alpha-Np by r2SCAN → ⟨ε_2^inter⟩ (800–2500 nm) 78
Cd3MgSSe3 [R3m] by HSE06 → minimum optical phonon frequency ω_min at the Γ point (imaginary modes negative) 31.06 cm^-1
SnAc3I3 [I4132] by r2SCAN+rVV10 → D_calc 6.59 g/cm^3, energy relative to the most stable decomposition products -11 meV per atom, cohesive energy 4.11 eV per atom, DOS at E_F 0.39 per eV per atom
Ba6Sb3P [P21/c] by r2SCAN+rVV10 → Ba–P nearest-neighbor distance 3.14 Å, Ba–Sb nearest-neighbor distance 3.36 Å
Zn2Ba2As3 [C2/m] by r2SCAN+rVV10 → bulk modulus B 51 GPa
Ru4CuAl5 [P4/mmm] by r2SCAN → formation energy per atom -0.66 eV per atom
Cu2Pt5Ta [I4/mmm] by r2SCAN → formation energy per atom -0.48 eV per atom
CuSO4 [P-1] by HSE06 → largest magnitude of the magnetisation integrated over one Cu-centred atomic sphere 0.79 Bohr magnetons; vs expt.: CuSO4 (Pnma): ordered moment 1 μB (powder, for Cu, neutron diffraction)
RhIn/InP(001) Schottky junction by r2SCAN → interfacial energy σ 0.79 J/m^2
BiYCs3Sb [Pccm] by HSE06 → calculated minimum direct band gap 1.03 eV, calculated band gap including spin-orbit coupling 0.81 eV
Bi3Er5 [Pnma] by r2SCAN+rVV10 → mean Bader basin volume V_Bader of Er 20.5 Å^3, mean Bader basin volume V_Bader of Bi 40.4 Å^3
B4CO4 [I-4] by PET-OMAD-S (machine-learned potential) → average volume per atom 6.7 Å³ per atom
AlPtPd [P63/mmc] by r2SCAN → L* value 81, redness (a*) 0.00, b* value 4, CIELAB chroma C* 4
GaRu3NbTi [Amm2], [001] axis strained by +3%, remaining dimensions unchanged by PBEsol (remark: without LO-TO splitting) → highest-frequency Γ mode without LO–TO splitting 262 cm^-1
Zn15Pd2Ca2 [R-3m] by r2SCAN → shear elastic modulus 43.9 GPa, Young's modulus of elasticity 113 GPa, Poisson's ratio ν 0.28, D_calc 7.05 g/cm^3, bulk modulus B 86.5 GPa, universal elastic anisotropy (A_U) 0.21
Li2ZnSiO4 [Pmn21] by r2SCAN+U → max. k_t² 6.1 %, maximum longitudinal piezoelectric coefficient d_33 6.6 pC/N, largest e_33 over all crystal orientations 0.84 C m⁻², max. clamped-film piezoelectric constant e31,f 0.75 C m⁻², highest longitudinal piezoelectric g constant 96.6 mV m/N, maximum piezoelectric energy-harvesting FOM (e31,f)²/(ε_0ε_r) 8.8 GPa